Calculated properties

crystal & symmetry & system & theory & remark & result & expt. \\
\hline
Sn2ZrS6 & P-31m & - & r2SCAN+rVV10 & - & calculated energy band gap 0.84 eV & - \\
InBN2 & P-4m2 & -3% biaxial strain in the (001) plane & PBE+D3 & - & volume 9.6 Å3/atom & - \\
AlBNP & P3m1 & - & DFT-PBEsol & without LO-TO splitting & top zone-centre optical mode 853 cm^-1 & - \\
Al4Co & I4/m & - & DFT-r2SCAN & - & volume 13.8 Å3/atom & - \\
Pt & - & +1.2% biaxial strain in the (001) plane & DFT-PBEsol & - & volume 15.1 Å3/atom & unstrained Pt (Fm-3m): volume 15.08 Å³/atom (diffraction) \\
ZrHfAs4(100) slab & Pmn21 & 7.3 Å film & DFT-PBEsol & - & calculated energy band gap 0.00 eV & - \\
Rh3TaH & Pm-3m & - & PBEsol with the coupling to phonons & - & electronic specific heat coefficient γ 9.03 mJ/(mol K²) & - \\
zinc-blende GaAs & F-43m & - & DFT-PBEsol & - & volume 22.7 Å3/atom & volume 22.59 Å³/atom (diffraction) \\
Y4LaN5 & R-3m & - & DFT-r2SCAN & - & bulk modulus B0 159 GPa & - \\
Ca3C3S & Cm & - & DFT-HSE06 & - & calculated Eg (direct) 1.66 eV & - \\
Bi2SrO6 & P-31m & - & DFT-HSE06 & - & calculated Eg (direct) 2.95 eV & - \\
ScMgRh2 & Fm-3m & - & DFT-PBEsol & - & minimum eigenvalue of the electron-phonon resistivity tensor ρe-ph at 300 K 5.12 μΩ cm; ρ_max/ρ_min over crystal directions 1.00; electrical resistivity of a square nanowire 8 nm wide at 300 K 12.4 μΩ cm & - \\